Simulation summary

Q: What does r2SCAN+U+rVV10 give for sarcopside-type Ni3(PO4)2 (space group P21/c)?
A: The theoretical minimum direct band gap is 4.00 eV.
In experiments on it, the band gap is 4.74 eV (powder, diffuse reflectance).

Task: estimate the r2SCAN+rVV10 result for PuHI₂ (space group R3m).
Answer: 6d-projected electron count per Pu site in the occupied bands 2.2, 5f-projected electron count per Pu site in the occupied bands 5.3, centre of gravity of the occupied Pu 5f states with respect to the top of the valence band -0.77 eV, 1s-projected electron count per H site in the occupied bands 1.1, centre of gravity of the occupied H 1s states with respect to the top of the valence band -3.24 eV and 5p-projected electron count per I site in the occupied bands 5.1

Task: estimate the HSE06 with spin–orbit coupling result for holes in K2AuP (space group Cmcm).
Answer: maximum S²σ/τ at 300 K 11 ×10¹⁰ W/(m K² s), maximum S²σ/τ at 600 K 20 ×10¹⁰ W/(m K² s) and maximum S²σ/τ at 900 K 27 ×10¹⁰ W/(m K² s)

Task: estimate the DFT (r2SCAN) result for the ZnBe₄Se₅(112̄3) surface (space group R3m).
Answer: surface energy 0.62 J m-2

Q: What does DFT (PBEsol) give for the point defect Se_Cl in Rb₂AgBr₃Cl (space group Amm2) (with 25% selenium)?
A: The electronic density of states near the Fermi level (within about 0.4 eV) is 0.362 states/eV per atom.

Q: What does DFT (r2SCAN) give for RbRu2(P2O7)2 (space group P-1)?
A: The 4p-projected electron count per Rb site in the occupied bands is 6.0, the centre of gravity of the occupied Rb 4p states with respect to the top of the valence band is -9.87 eV, the 4d-projected electron count per Ru site in the occupied bands is 6.0, the centre of gravity of the occupied Ru 4d states with respect to the top of the valence band is -3.15 eV, the 3p-projected electron count per P site in the occupied bands is 1.0 and the centre of gravity of the occupied P 3p states with respect to the top of the valence band is -7.23 eV.

Q: What does r2SCAN+rVV10 give for the (111) surface of SmTe2 (space group P4/nmm) (ending in Sm over Te)?
A: The surface energy is 0.50 J m-2.

Q: What does r2SCAN+rVV10 give for Na₃GdBr₆ (space group P2₁/c)?
A: The elastic modulus c11 is 29.0 GPa, the elastic modulus c12 is 16.2 GPa, the elastic modulus c13 is 12.5 GPa, the elastic modulus c22 is 43.9 GPa, the elastic modulus c23 is 13.8 GPa and the elastic modulus c33 is 34.6 GPa.

Q: What does DFT (r2SCAN) give for the NiTi₃S₆(112̄6) surface (space group R3̄) (terminated by 3 S, with NiTi₃ beneath)?
A: The Δz of surface S (positive away from the slab center) is -0.02 Å.

Q: What does HISS give for Pd3Te2 (space group R32)?
A: The electronic density of states near the Fermi level (within about 0.2 eV) is 0.280 states/eV per atom.

Q: What does DFT (r2SCAN) give for Li₂MgBrCl₃ (space group Amm2)?
A: The E_form is -2.04 eV/atom.

Task: estimate the r2SCAN+rVV10 result for C₁₀H₈MnN₆O₄S₂ (space group P1̄).
Answer: net magnetic moment μ 0.00 μB/atom

Task: estimate the DFT (r2SCAN) result for lanthanum niobate (LaNbO₄) (space group Cmc2₁).
Answer: distance between the nearest niobium and oxygen atoms 1.87 Å and distance between the nearest lanthanum and oxygen atoms 2.40 Å

Task: estimate the DFT (r2SCAN) result for the Ba₈PtHf₇O₂₄(101̄2) surface (space group P3̄m1).
Answer: surface ionization potential 4.16 eV

Q: What does r2SCAN+U give for Ac4Co3FeO12 (space group P-1)?
A: The theoretical E_gap with SO coupling is 0.28 eV.

Task: estimate the r2SCAN+U result for flinkite (Mn₃(AsO₄)(OH)₄).
Answer: net magnetic moment μ 0.00 μB/atom

Q: What does DFT (r2SCAN) give for LaFeWO₆ (space group Pc)?
A: The Curie–Weiss temperature is -199 K.

Task: estimate the DFT (r2SCAN) result for K₂SrCuCl₅ (space group Cmc2₁).
Answer: electronic band gap at the r2SCAN level without SOC 2.71 eV

Task: estimate the r2SCAN with HSE06 band edges result for Ga on Sn's site in Ta2RuPtSn2 (space group I-42d) (in the growth that favours it most).
Answer: formation energy with the Fermi level at midgap 0.67 eV

Task: estimate the r2SCAN+rVV10 result for Al₂O₃-Y₂O₃ glass (32 mol% Y₂O₃, balance Al₂O₃) (remark: a learned potential made the glass).
Answer: density 3.90 g/cc

Q: What does DFT (r2SCAN) give for La2Rh4Ge3Si (space group P-4m2) (remark: metallic, and in good metals electrons carry most of the heat)?
A: The bulk modulus divided by modulus of rigidity is 2.90, the longitudinal sound velocity is 4.95 km s⁻¹, the transverse wave speed cT is 2.41 km s⁻¹, the mean sound velocity vm is 2.70 km s⁻¹, the Debye temperature TD is 305 K and the κ_min is 0.78 W/(m·K).

Task: estimate the DFT (r2SCAN) result for Zn₅N₃ (space group C2/m).
Answer: mean atomic volume 12.9 Å3/atom

Task: estimate the r2SCAN+U result for Ti2V4O9 (space group P-3c1) (at 300 K).
Answer: phonon frequency below which 50% of the heat is carried 88 cm⁻¹ and phonon frequency below which 90% of the heat is carried 219 cm⁻¹

Q: What does DFT (r2SCAN) give for V₅B₂Sb (space group I4/mcm)?
A: The ωp is 1.98 eV, the RMS Fermi velocity is 2.18 ×10⁵ m/s, the figure of merit ρ0λ is 30.5 ×10⁻¹⁶ Ω m², the minimum plasma energy ħω_p is 1.81 eV, the highest plasma frequency ωp in any direction is 2.29 eV and the product of resistivity and electron mean free path along the most favourable axis is 22.2 ×10⁻¹⁶ Ω m².